hybrid DFT (HSE06) gives orthorhombic-I ZrO2 (under biaxial strain of +0.8% in the (001) plane) a calculated band gap of 5.32 eV. When unstrained ZrO2 (phase not stated) is measured, the band gap is 5.8 eV (indirect).

hybrid DFT (HSE06) gives triclinic C14H11F2N3S (space group P-1) a calculated band gap of 4.28 eV.

hybrid DFT (HSE06) predicts that tetragonal lithium platinum cadmium phosphide LiPt4CdP (space group P4/mmm) has a calculated band gap of 0.00 eV.

DFT-PBEsol predicts that In2O3 (space group Pbcn) (+1.2% shear strain between [001] and [010]) has a calculated band gap of 0.89 eV. As measured, unstrained In2O3 (cubic, Ia-3) has a band gap of 2.8 eV.

hybrid DFT (HSE06) predicts that orthorhombic samarium indium sulfide Sm3InS6 (space group Pnnm) (remark: 4f levels left out) has a calculated band gap of 1.75 eV.

hybrid DFT (HSE06) gives monoclinic C6H12O4·H2O (space group C2) a calculated band gap of 7.42 eV.

GW (G0W0@r²SCAN) predicts that HP-clinoenstatite MgSiO3 has a calculated band gap of 8.30 eV. Measurements on MgSiO3 (enstatite, Pbca) find a band gap of 8.8 eV (300 K, normal-incidence specular reflectance).

hybrid DFT (HSE06) predicts that cubic ordered Sr0.25Ca0.75O (space group Pm-3m) has a calculated band gap of 5.02 eV.

hybrid DFT (HSE06) predicts that monoclinic ordered Si0.5Ge0.5 (space group Cm) has a calculated band gap of 1.01 eV. In the lab, Si0.5Ge0.5 (alloy, amorphous) shows an optical gap of 1.43 eV (film, hydrogenated a-Si,Ge:H, about 50 at.% Ge, magnetron sputtered, Tauc plot).

hybrid DFT (HSE06) gives monoclinic PbAg3Br2F6 (space group C2/m) a calculated band gap of 0.00 eV.

TASK gives monoclinic ScK2SbTe3S (space group Pm) (-2.4% [001] uniaxial strain) a calculated band gap of 2.04 eV.

GW (G0W0@r²SCAN) predicts that hexagonal tungsten telluride WTe2 (space group P-6m2) has a calculated band gap of 1.26 eV. Experiment gives WTe2 (6-layer polytype, Pmn21) a band gap of 0.03 eV (film, doped, 2 layers, 10 K, ARPES).